Calculated properties

| formula | symmetry | system | theory | remark | result | experimental value |
|---|---|---|---|---|---|---|
| rhombohedral AgBi2TeS3 | R-3m, no. 166 | - | r2SCAN+rVV10 | metallic, and in good metals electrons carry most of the heat | bulk over shear modulus 4.47; longitudinal sound speed 3.31 km/s; transverse sound speed 1.37 km/s; mean sound speed 1.55 km/s; Debye temperature 154 K; minimum lattice thermal conductivity 0.37 W/(m K) | - |
| monoclinic LiBi4Nb3O14 | C2/c, no. 15 | - | DFT (r2SCAN) | - | volume 13.7 Å³/atom | volume 13.56 Å³/atom (293 K, diffraction) |
| Cu2Ru3O8 | C2/m | - | DFT (r2SCAN) | - | rms displacement at 298 K (O, a) 0.080 Å; rms displacement at 298 K (O, b) 0.071 Å; rms displacement at 298 K (O, c) 0.074 Å | - |
| MgSiO3 perovskite | - | - | r2SCAN+SOC | - | valence spin splitting 0.00 meV; valence spin splitting coefficient α 0.00 eV Å; conduction spin splitting 0.00 meV; conduction spin splitting coefficient α 0.00 eV Å | - |
| monoclinic Y2ScIn3Te6 | C2/m, no. 12 | - | HSE06+SOC | - | undoped Seebeck coefficient (300 K) -1 μV/K; undoped Seebeck coefficient (600 K) 10 μV/K; undoped Seebeck coefficient (900 K) 19 μV/K | - |
| triclinic Sr3CaBi2O9 | P-1, no. 2 | - | r2SCAN shifted to the HSE06 gap | - | calculated onset above band gap 0.35 eV; onset of direct absorption at 10 per μm 3.05 eV; direct absorption at 589 nm 0.00 per μm; efficiency of an ideal solar cell 0.5 μm thick by direct absorption 9.8 % | - |
| rhombohedral Na4LiAgAl2F12 | R3, no. 146 | (0001) face | DFT (r2SCAN) | - | surface energy 0.41 J/m2 | - |
| hexagonal LiMnO4·3H2O | P6_3mc, no. 186 | conduction electrons | r2SCAN+SOC | The electrons are so heavy that they may hop rather than move in bands, which the calculation assumes | Seebeck coefficient at 600 K (doping 1e+18 per cm³) -897 μV/K; Seebeck coefficient at 600 K (doping 1e+19 per cm³) -699 μV/K; Seebeck coefficient at 600 K (doping 1e+20 per cm³) -500 μV/K; Seebeck coefficient at 600 K (doping 1e+21 per cm³) -301 μV/K | - |